r2SCAN gives CaCuMg30O32 (P4/mmm, no. 123) (for T = 300 K) a lattice thermal conductivity of 26 W/(m K), an isotopically pure lattice thermal conductivity of 26 W/(m K), a lattice thermal conductivity in 100 nm grains of 11 W/(m K), a lattice thermal diffusivity of 7.9 mm²/s, an isochoric heat capacity of 3.27 MJ/(m³ K) and a heat capacity weighted anharmonic linewidth percent of frequency of 0.85.

r2SCAN predicts that CaAl2O4 (P21/c) (at 300 K) has a lattice thermal conductivity (a) of 2.6 W/(m K), a lattice thermal conductivity (b) of 2.6 W/(m K) and a lattice thermal conductivity (c) of 2.7 W/(m K).

r²SCAN+U predicts that Sr6YFe(BO3)6 (R-3, no. 148) (for T = 600 K) has a lattice thermal conductivity (a) of 1.2 W/(m K), a lattice thermal conductivity (b) of 1.2 W/(m K) and a lattice thermal conductivity (c) of 1.4 W/(m K).

r2SCAN predicts that La2MgGeO6 (R-3, no. 148) (for T = 300 K) has a lattice thermal conductivity of 3.0 W/(m K), an isotopically pure lattice thermal conductivity of 3.0 W/(m K), a lattice thermal conductivity in 100 nm grains of 2.6 W/(m K), a lattice thermal diffusivity of 1.1 mm²/s, an isochoric heat capacity of 2.76 MJ/(m³ K) and a heat capacity weighted anharmonic linewidth percent of frequency of 3.0.

r2SCAN predicts that TlBS3 (P21/c, no. 14) (for T = 300 K) has a lattice thermal conductivity of 0.53 W/(m K), an isotopically pure lattice thermal conductivity of 0.54 W/(m K), a lattice thermal conductivity in 100 nm grains of 0.51 W/(m K), a lattice thermal diffusivity of 0.34 mm²/s, an isochoric heat capacity of 1.53 MJ/(m³ K) and a heat capacity weighted anharmonic linewidth percent of frequency of 7.7.

r2SCAN predicts that CaPtGeO6 (P-31c, no. 163) (for T = 600 K) has a lattice thermal conductivity (a) of 5.8 W/(m K), a lattice thermal conductivity (b) of 5.8 W/(m K) and a lattice thermal conductivity (c) of 1.9 W/(m K).

r²SCAN+rVV10 predicts that AlPSe4 (I222) (at 600 K) has a lattice thermal conductivity of 1.5 W/(m K), an isotopically pure lattice thermal conductivity of 1.5 W/(m K), a lattice thermal conductivity in 100 nm grains of 1.3 W/(m K), a lattice thermal diffusivity of 1.0 mm²/s, an isochoric heat capacity of 1.44 MJ/(m³ K) and a heat capacity weighted anharmonic linewidth percent of frequency of 5.6.

r2SCAN predicts that SrRuN3 (P2/m, no. 10) (for T = 600 K) (remark: metallic, and in good metals electrons carry most of the heat; the lattice part leaves out scattering by electrons, so may be too high) has a lattice thermal conductivity (a) of 2.1 W/(m K), a lattice thermal conductivity (b) of 1.1 W/(m K) and a lattice thermal conductivity (c) of 2.0 W/(m K).

r2SCAN predicts that lithium tetraborate (Li2B4O7) (I41cd, no. 110) (for T = 600 K) has a lattice thermal conductivity (a) of 2.4 W/(m K), a lattice thermal conductivity (b) of 2.4 W/(m K) and a lattice thermal conductivity (c) of 1.6 W/(m K).

r2SCAN predicts that calcium sulfate (CaSO4) (P6422, no. 181) (for T = 300 K) has a lattice thermal conductivity of 2.6 W/(m K), an isotopically pure lattice thermal conductivity of 2.6 W/(m K), a lattice thermal conductivity in 100 nm grains of 2.1 W/(m K), a lattice thermal diffusivity of 1.4 mm²/s and an isochoric heat capacity of 1.85 MJ/(m³ K). Measurements on CaSO4 (anhydrite, Cmcm) find a thermal conductivity of 5.4 W/(m K) (293 K).

r2SCAN gives infinite-layer SrCuO2 (P4/mmm, no. 123) (for T = 300 K) a lattice thermal conductivity of 9.9 W/(m K), an isotopically pure lattice thermal conductivity of 10 W/(m K), a lattice thermal conductivity in 100 nm grains of 7.0 W/(m K), a lattice thermal diffusivity of 3.7 mm²/s, an isochoric heat capacity of 2.71 MJ/(m³ K) and a heat capacity weighted anharmonic linewidth percent of frequency of 2.4.

r2SCAN gives Ni (Fm-3m) (at 600 K) (remark: metallic, and in good metals electrons carry most of the heat; by PBEsol, their part is 430 W/(m K) at 300 K; the lattice part leaves out scattering by electrons, so may be too high) a lattice thermal conductivity of 17 W/(m K), an isotopically pure lattice thermal conductivity of 19 W/(m K), a lattice thermal conductivity in 100 nm grains of 15 W/(m K), a lattice thermal diffusivity of 4.5 mm²/s, an isochoric heat capacity of 3.85 MJ/(m³ K) and a heat capacity weighted anharmonic linewidth percent of frequency of 1.4.

r2SCAN gives CuGaSeS (I212121, no. 24) (for T = 600 K) a lattice thermal conductivity (a) of 3.0 W/(m K), a lattice thermal conductivity (b) of 3.2 W/(m K) and a lattice thermal conductivity (c) of 3.1 W/(m K).

r²SCAN+rVV10 gives Cs2Se3 (Cmc21) (at 300 K) a lattice thermal conductivity (a) of 0.57 W/(m K), a lattice thermal conductivity (b) of 0.60 W/(m K) and a lattice thermal conductivity (c) of 0.47 W/(m K).

r2SCAN gives Ba2ScSbO6 (Fm-3m) (at 300 K) a lattice thermal conductivity of 9.1 W/(m K), an isotopically pure lattice thermal conductivity of 9.1 W/(m K), a lattice thermal conductivity in 100 nm grains of 5.5 W/(m K), a lattice thermal diffusivity of 3.8 mm²/s, an isochoric heat capacity of 2.42 MJ/(m³ K) and a heat capacity weighted anharmonic linewidth percent of frequency of 1.5.

r2SCAN gives Nd2Fe2O3Se2 (I4/mmm, no. 139) (for T = 300 K) a lattice thermal conductivity of 4.1 W/(m K), an isotopically pure lattice thermal conductivity of 4.1 W/(m K), a lattice thermal conductivity in 100 nm grains of 3.5 W/(m K), a lattice thermal diffusivity of 1.9 mm²/s, an isochoric heat capacity of 2.18 MJ/(m³ K) and a heat capacity weighted anharmonic linewidth percent of frequency of 2.5.

r2SCAN gives TlSr2NbO6 (P21/c) (at 300 K) a lattice thermal conductivity (a) of 2.8 W/(m K), a lattice thermal conductivity (b) of 2.5 W/(m K) and a lattice thermal conductivity (c) of 2.8 W/(m K).

r2SCAN gives Ca2(C2O4)Cl2·2H2O (C2/m) (at 300 K) a lattice thermal conductivity of 3.4 W/(m K), an isotopically pure lattice thermal conductivity of 3.4 W/(m K), a lattice thermal conductivity in 100 nm grains of 2.7 W/(m K), a lattice thermal diffusivity of 1.6 mm²/s and an isochoric heat capacity of 2.16 MJ/(m³ K).

r2SCAN predicts that LiSrAs (Pnma) (at 300 K) has a lattice thermal conductivity (a) of 2.2 W/(m K), a lattice thermal conductivity (b) of 3.4 W/(m K) and a lattice thermal conductivity (c) of 1.9 W/(m K).

r²SCAN+rVV10 gives stannite-type Cu2ZnSiTe4 (for T = 300 K) a lattice thermal conductivity (a) of 10 W/(m K), a lattice thermal conductivity (b) of 10 W/(m K) and a lattice thermal conductivity (c) of 8.1 W/(m K).

r²SCAN+rVV10 predicts that Ca2Ga2Se2S3 (P-3m1, no. 164) (for T = 300 K) has a lattice thermal conductivity of 9.5 W/(m K), an isotopically pure lattice thermal conductivity of 9.8 W/(m K), a lattice thermal conductivity in 100 nm grains of 5.9 W/(m K), a lattice thermal diffusivity of 6.0 mm²/s, an isochoric heat capacity of 1.59 MJ/(m³ K) and a heat capacity weighted anharmonic linewidth percent of frequency of 1.0.

r²SCAN+U gives distorted infinite-layer CaFeO2 (for T = 300 K) a lattice thermal conductivity of 8.7 W/(m K), an isotopically pure lattice thermal conductivity of 8.7 W/(m K), a lattice thermal conductivity in 100 nm grains of 6.0 W/(m K), a lattice thermal diffusivity of 3.2 mm²/s, an isochoric heat capacity of 2.69 MJ/(m³ K) and a heat capacity weighted anharmonic linewidth percent of frequency of 2.5.

r2SCAN predicts that AgCuPtO4 (C2/m, no. 12) (for T = 300 K) has a lattice thermal conductivity (a) of 4.5 W/(m K), a lattice thermal conductivity (b) of 8.7 W/(m K) and a lattice thermal conductivity (c) of 3.9 W/(m K).

r²SCAN+rVV10 predicts that Ba2MgSnS5 (Cmc21, no. 36) (for T = 300 K) has a lattice thermal conductivity (a) of 1.7 W/(m K), a lattice thermal conductivity (b) of 0.62 W/(m K) and a lattice thermal conductivity (c) of 0.74 W/(m K).

r2SCAN predicts that LiVO2(TeO3) (P212121) (at 300 K) has a lattice thermal conductivity (a) of 1.5 W/(m K), a lattice thermal conductivity (b) of 1.4 W/(m K) and a lattice thermal conductivity (c) of 1.4 W/(m K).

r2SCAN gives LiHoO2 (P21/c, no. 14) (for T = 300 K) a lattice thermal conductivity of 6.6 W/(m K), an isotopically pure lattice thermal conductivity of 6.7 W/(m K), a lattice thermal conductivity in 100 nm grains of 4.3 W/(m K), a lattice thermal diffusivity of 2.6 mm²/s, an isochoric heat capacity of 2.58 MJ/(m³ K) and a heat capacity weighted anharmonic linewidth percent of frequency of 2.4.

r2SCAN predicts that NiSiTe (Pca21, no. 29) (for T = 300 K) (remark: metallic, and in good metals electrons carry most of the heat; the lattice part leaves out scattering by electrons, so may be too high) has a lattice thermal conductivity (a) of 9.1 W/(m K), a lattice thermal conductivity (b) of 6.6 W/(m K) and a lattice thermal conductivity (c) of 11 W/(m K).

r²SCAN+rVV10 gives 3R-molybdenum diselenide (for T = 300 K) a lattice thermal conductivity (a) of 50 W/(m K), a lattice thermal conductivity (b) of 50 W/(m K) and a lattice thermal conductivity (c) of 2.5 W/(m K). Experiment gives MoSe2 (P63/mmc) a thermal conductivity of 35 W/(m K) (in the basal plane, 295 K, time-domain thermoreflectance) and a thermal conductivity of 2.5 W/(m K) (along c, 295 K, time-domain thermoreflectance).

r2SCAN predicts that RuO2F (Pnna, no. 52) (for T = 300 K) has a lattice thermal conductivity (a) of 14 W/(m K), a lattice thermal conductivity (b) of 7.0 W/(m K) and a lattice thermal conductivity (c) of 7.9 W/(m K).

r2SCAN predicts that scandium oxysulfide (Sc2O2S) (P-3m1, no. 164) (for T = 300 K) has a lattice thermal conductivity (a) of 16 W/(m K), a lattice thermal conductivity (b) of 16 W/(m K) and a lattice thermal conductivity (c) of 11 W/(m K).

r²SCAN+rVV10 gives Cs2Pd3Te4 (Fmmm) (at 300 K) a lattice thermal conductivity of 0.97 W/(m K), an isotopically pure lattice thermal conductivity of 0.98 W/(m K), a lattice thermal conductivity in 100 nm grains of 0.80 W/(m K), a lattice thermal diffusivity of 0.79 mm²/s, an isochoric heat capacity of 1.23 MJ/(m³ K) and a heat capacity weighted anharmonic linewidth percent of frequency of 2.0.

r²SCAN+U gives layered lithium chromium oxide (R-3m, no. 166) (for T = 300 K) a lattice thermal conductivity of 15 W/(m K), an isotopically pure lattice thermal conductivity of 16 W/(m K), a lattice thermal conductivity in 100 nm grains of 12 W/(m K), a lattice thermal diffusivity of 4.4 mm²/s, an isochoric heat capacity of 3.48 MJ/(m³ K) and a heat capacity weighted anharmonic linewidth percent of frequency of 2.3.